Formula; Space group; System; Functional; Calculated band gap [eV]; experiment
Hf2Co3Ni; No. 166; -; r2SCAN; 0.00; -
BaPdS6; No. 2; -; r2SCAN; 1.22; -
barium hexafluoronickelate(IV); No. 166; (11-20)-oriented surface, 11.0 Å film; r2SCAN; 1.85; -
TlFeCl6; No. 148; -; r2SCAN; 0.97; -
TaRu2; I4/mmm; -; HSE06; 0.00; -
LaAg4In2; No. 139; -; HSE06; 0.00; -
CaPaV2O8; No. 119; -; HSE06; 1.28; -
beta-plumbous oxide; -; at 3 GPa; DD-RSH-CAM; 2.99; PbO (massicot, Pbcm) at ambient pressure: band gap 2.8 eV
Zr2Se3Te; No. 8; -; HSE06+D3; 0.38; -
ThCu2P2; P-3m1; -; HSE06; 0.55; -
Rb2InPuO6; Fm-3m; -; HSE06; 2.61; -
LaY2Ga; Pmm2; -; MS-PBEl; 0.00; -
gamma-magnesium dihydride; No. 60; -; vdW-DF-C09; 3.64; -
plumbic oxide; No. 87; -4.5% uniaxial strain along [110], other dimensions held; r2SCAN; 0.82; unstrained PbO2 (β, P42/mnm): optical gap 1.7 eV
MnGaCl5; No. 15; -; r2SCAN+U+rVV10; 3.62; -
BaFeAl4; No. 51; -; r2SCAN; 0.00; -
stannite-type Cu2CdSiTe4; -; -; HSE06; 1.22; -
K4Bi2O5; No. 2; -; HSE06; 3.69; -
Hf(S0.2405Se0.7595)2; No. 164; randomly substituted solid solution; HSE06; 1.31; -
Si3Ge2Sn; No. 119; -3.6% uniaxial strain along [001], other dimensions held; r2SCAN+rVV10; 0.15; -
Cd3Mg2S5; No. 119; -; HSE03+SOC; 2.66; -
MgCd2Hg2Te5; No. 44; +1.5% biaxial strain in the (001) plane; PBEsol; 0.23; -
zero-dimensional perovskite tetracesium lead hexabromide; No. 167; -; PBE0; 5.47; optical gap 3.9 eV (Pb2+ A-band transition energy)
SrLuCuS2Se; No. 63; -; HSE06; 2.15; -